Simulation summary

BaB2S4 (I422)
functional: r2SCAN
cell volume per atom: 21.6 Å^3/atom
experimental value: BaB2S4 (Cc): volume 20.99 Å³/atom (diffraction)

magnesium chloride, nanosheet, untwisted bilayer, Cl over a subsurface Cl site of the other layer
functional: HSEsol
VBM depth below vacuum: 9.19 eV

ordered CoI<sub>0.5</sub>Br<sub>1.5</sub> (P222<sub>1</sub>, No. 17)
functional: r2SCAN
cell volume per atom: 32.3 Å^3/atom

FeNbN<sub>2</sub> (P6<sub>3</sub>/mmc, No. 194)
functional: r2SCAN
largest local moment: 3.43 μB
net magnetization: 0.00 T
spin polarization ratio at the Fermi energy (absolute value): 0.0 %
min(E<sub>non</sub>-FM) − E<sub>FM</sub>: -107 meV per magnetic atom

MnF<sub>2</sub>·2H<sub>2</sub>O (C2/m, No. 12)
functional: r²SCAN+rVV10
ΔE<sub>f</sub>: -1.68 eV per atom

tetragonal LaOBiS<sub>2</sub>, nanosheet, 1-layer
functional: PBE+D3(BJ)
cleavage energy: 0.70 J m-2

sulvanite-type copper tantalum sulfide, temperature: 300
functional: Boltzmann equation in r²SCAN
average κ<sub>L</sub> (r2SCAN, 300 K): 5.1 W m-1 K-1
lattice contribution to the thermal conductivity along the least conducting axis at 300 K, calculated by solving the BTE with the r²SCAN functional: 5.05 W m-1 K-1
ratio of largest to smallest principal lattice thermal conductivity at 300 K from the phonon Boltzmann equation at the r²SCAN level: 1.00
mean ratio of phonon line width to phonon frequency at 300 K (DFT-BTE, r2SCAN): 2.4 %
relative coherence contribution to the lattice thermal conductivity at 300 K (BTE, r2SCAN): 2 %

rubidium azide (P4/mmm, No. 123), P = 8 GPa
functional: r2SCAN
volume change: -19.93 %

Tl<sub>4</sub>BaV<sub>2</sub>O<sub>8</sub> (R-3m, No. 166)
functional: r²SCAN+rVV10
calculated bandgap: 2.99 eV

BaAg2SnS4 (I222)
functional: r2SCAN
theoretical density: 4.90 g/cm³
E<sub>hull</sub> (compound itself excluded from the hull): -44 meV per atom
cohesive energy: 3.79 eV per atom
experimental value: density 4.99 g/cm³ (orthorhombic, single crystal, X-ray density)

SrIrTcO<sub>6</sub> (P-31c, No. 163)
functional: r2SCAN
ΔE<sub>f</sub>: -1.72 eV per atom

NbTaRuC (P-6m2, No. 187)
functional: r2SCAN
ΔE<sub>f</sub>: -0.46 eV per atom

EuIrP (P2<sub>1</sub>3, No. 198)
functional: r2SCAN
theoretical density: 10.20 g/cm³
cohesive energy: 5.45 eV per atom
DOS at E<sub>F</sub>: 0.80 per eV per atom

LiMnSb (F-43m, No. 216)
functional: r2SCAN
m<sub>h</sub>* along the heaviest direction: 1.27 m0
separation ΔE between the top valence band and the next lower band at the hole band edge: 0.10 eV
smallest vertical gap to the next band up among states near the conduction band edge: 0.36 eV
minimum energy spacing between the highest and second-highest valence bands near the band edge: 0.02 eV

TlICl<sub>4</sub> (C2/c, No. 15)
functional: r2SCAN
calculated direct gap E<sub>g</sub>^dir: 1.51 eV

Sn<sub>2</sub>Ge<sub>2</sub>Se<sub>5</sub>S<sub>3</sub>, nanosheet
functional: LDA
remark: doubtful
electron affinity χ: 5.91 eV

(001) zirconium surface (Fm-3m, No. 225), 6.7 Å thick layer
functional: PBEsol
near-Fermi-level density of states (DOS, window half-width ≈ 0.2 eV): 1.804 states/eV per atom

Mn<sub>3</sub>B (Cmcm, No. 63)
functional: r2SCAN
cell volume per atom: 10.8 Å^3/atom

Cs<sub>5</sub>CuSb<sub>2</sub> (R-3m, No. 166)
functional: r2SCAN
cell volume per atom: 44.8 Å^3/atom

NaCdAs (Pnma, No. 62)
functional: r²SCAN+rVV10
conduction-band effective mass: 0.03 m0

Sr<sub>2</sub>CdSn (Fm-3m, No. 225)
functional: r2SCAN
theoretical density: 5.13 g/cm³
E<sub>hull</sub> (compound itself excluded from the hull): 18 meV per atom
cohesive energy: 2.59 eV per atom
DOS at E<sub>F</sub>: 0.09 per eV per atom

ordered Mg<sub>0.5</sub>Zn<sub>0.5</sub>Se (P3m1, No. 156)
functional: PBE+D3(BJ)
cell volume per atom: 24.2 Å^3/atom

Na2CaSbH (P4/mmm)
functional: r²SCAN+rVV10, averaged at 300 K
direction-averaged hole mass: 0.40 m0

TaSTe (R3m, No. 160), nanosheet, 3 ML
functional: PBE+D3(BJ)
cleavage energy: 0.66 J m-2